First-principles data

compound; symmetry; system; experiment; theory; remark; result
intermetallic La3Pt; Pnma, no. 62; -; -; r2SCAN; -; net spin moment 0.00 μ_B/atom
rock-salt YbS; Fm-3m; -; formation enthalpy -97.9 kcal/mol, or -2.12 eV/atom (298 K); HSE06, corrected for spin-orbit coupling; -; formation energy from the elements -2.26 eV atom⁻¹
Sc3Ga5O12; Ia-3d; interstitial H; -; HSE06; -; "transition level (+/-) above Ev 4.40 eV; transition level (+/-) below Ec 1.04 eV"
alpha-Hf; -; -; bulk modulus 109 GPa; optB86b-vdW; -; incompressibility 114 GPa
calcium chromium fluoride (CaCrF5); P21/c, no. 14; -; -; r2SCAN+U shifted to the HSE06 gap; -; "photon energy at which the direct absorption coefficient reaches 1 μm⁻¹ 5.10 eV; calculated absorption threshold measured from the band-gap energy 0.34 eV; photon energy at which the direct absorption coefficient reaches 10 μm⁻¹ 8.57 eV; direct-transition absorption coefficient α(589 nm) 0.00 per μm; η_max of an ideal 0.5 μm thick solar cell (direct transitions only) 0.0 %"
tetragonal MnO2(110) with a tetragonal WSi2(101) overlayer; -; -; -; r2SCAN+rVV10; -; "minimum atom–atom distance between film and substrate 1.64 angstrom; interfacial dipole -1.91 eV"
intermetallic SrCaZn; Pnma, no. 62; -; -; r2SCAN; -; mean formation energy of a set of vacancies 1.11 eV
intermetallic Ca5Zn4In; P4/mmm, no. 123; -; -; r2SCAN; -; "plasma energy ħω_p 5.66 eV; root-mean-square Fermi velocity 7.36 ×10⁵ m/s; product of electrical resistivity ρ and carrier mean free path λ 12.2 ×10⁻¹⁶ Ω m²; minimum unscreened plasma frequency 5.24 eV; ωp,max 5.86 eV; electrical resistivity times electron mean free path (ρ·λ) for transport along the best axis 11.3 ×10⁻¹⁶ Ω m²"
intermetallic Gd5Pt3; P63/mcm, no. 193; -; -; r2SCAN; -; density of states at the Fermi level 0.78 per eV per atom
Ca8N4Se; F-43m, no. 216; -; -; r2SCAN; without LO-TO splitting; highest phonon wavenumber at q = 0 (without LO–TO splitting) 482 cm^-1
iota-phase Ce7O12; -; -; -; r2SCAN; the magnetic order is undecided; net spin moment 0.21 μ_B/atom
scandium manganese carbide (ScMnC2); P63/mmc, no. 194; -; -; r2SCAN; -; "ħω_p (intraband, unscreened) 2.22 eV; energy of the lowest-lying plasmon 9.29 eV; solar absorptance of an opaque sample 56 %; visible light transmission (VLT) through a 10 nm film 32 %; ⟨ε2^inter⟩ (800–2500 nm) 16"
YBS3O12; C2/c, no. 15; -; -; r2SCAN; -; CBM effective mass 9.90 m_e
Cs3AsO3; P213, no. 198; -; -; HSE06; -; "calculated direct band gap 4.51 eV; calculated band-gap energy (incl. SOC) 4.37 eV"
C15H11Cl2N3O2S; P-1, no. 2; -; -; r2SCAN+rVV10; -; valence-band separation Ev1 − Ev2 0.27 eV
intermetallic TaIr2Co; Ama2, no. 40; -; -; PBEsol; -; volume per atom 13.8 Å^3/atom
silver magnesium zinc fluoride (AgMgZnF6); C2/c, no. 15; -; -; r2SCAN; -; "one-dimensional rms displacement of Ag atoms at 298 K 0.088 angstrom; one-dimensional rms displacement of Mg atoms at 298 K 0.095 angstrom; one-dimensional rms displacement of Zn atoms at 298 K 0.097 angstrom; one-dimensional rms displacement of F atoms at 298 K 0.114 angstrom"
tetragonal perovskite PbVO3; -; -; -; r2SCAN+U and HSE06; signs depend on the cell's orientation; "e15 component of the piezoelectric stress tensor 0.89 C m⁻²; e31 component of the piezoelectric stress tensor 1.25 C m⁻²; e33 component of the piezoelectric stress tensor 1.67 C m⁻²"
Sn6Se5; C2/m; -; -; r2SCAN; -; DOS within ~0.4 eV of EF 0.333 states/eV per atom
strontium scandium oxide (Sr3Sc2O6); I4/mmm, no. 139; vacancy on the O sublattice (VO), at (0, 0.5, 0.08), Wyckoff 8g, synthesis conditions most conducive to this defect; -; r2SCAN with HSE06 band edges; further charges may be stable; "formation energy in the +2 charge state with the Fermi level at the valence band maximum -5.71 eV; formation energy in the +1 charge state with the Fermi level at the valence band maximum -2.83 eV; formation energy in the 0 charge state with the Fermi level at the valence band maximum 0.82 eV"
strontium nickel platinum oxide (Sr3NiPtO6); R-3c, no. 167; -; -; r2SCAN+U; -; "one-dimensional rms displacement of Sr atoms at 298 K 0.075 angstrom; one-dimensional rms displacement of Ni atoms at 298 K 0.083 angstrom; one-dimensional rms displacement of Pt atoms at 298 K 0.054 angstrom; one-dimensional rms displacement of O atoms at 298 K 0.084 angstrom"
intermetallic Sc3Ga5; Cmcm, no. 63; -; -; r2SCAN; -; "width of the photon-energy range with hyperbolic dispersion 0.00 eV; ⟨ε2^inter⟩ (800–2500 nm) 43"
intermetallic LaPd4In2Sn; R-3m, no. 166; -; -; r2SCAN; -; resistivity × MFP, worst axis 19.3 ×10⁻¹⁶ Ω m²
intermetallic VNi2Pd; P4/mmm, no. 123; -; -; PBEsol+DMFT; -; calculated VBM–CBM gap 0.00 eV
Zn2SnPbW2O12; P-3, no. 147; at the lattice parameters of Zn2SnGeW2O12; -; M11; -; calculated minimum vertical band gap 8.680 eV
actinium titanium vanadium sulfide (Ac2TiVS6); P21/c, no. 14; -; -; r2SCAN; -; formation energy from the elements -2.02 eV atom⁻¹
intermetallic LaMg3Zn2(010); C2/m, no. 12; terminated by LaMg3Zn2 over LaMg3Zn2; -; r2SCAN; -; "displacement of surface zinc atoms away from the middle of the slab -0.19 angstrom; displacement of surface lanthanum atoms away from the middle of the slab -0.22 angstrom; displacement of surface magnesium atoms away from the middle of the slab 0.02 angstrom"
LuTaS4; P2/c; -; -; HSE06; -; calculated VBM–CBM gap 1.75 eV
RhPO4; Imma, no. 74; -; -; HSE06; -; "high-frequency relative permittivity 3.86; refr. index 1.97; optical anisotropy Δn 0.093; optical reflectivity at photon energies below Eg 0.106; electronic dipole polarizability 8.55 Å³ per formula unit"
intermetallic Zr5Sn3; P63/mcm, no. 193; -; -; r2SCAN; -; volume per atom 22.8 Å^3/atom
intermetallic LaScPt2Zn; I-4m2, no. 119; (001)-plane biaxial strain: +1.5%; -; HSEsol; -; wavenumber of the lowest-lying optical phonon at the Brillouin zone centre (negative if imaginary) 72.45 cm^-1
intermetallic Cs2Au2CdBi2; Ibam, no. 72; -; -; r2SCAN; -; "mass per unit volume 6.69 g/cm^3; signed distance to the hull of all other phases (positive above) 27 meV atom⁻¹; crystal binding energy relative to isolated atoms 2.35 eV atom⁻¹"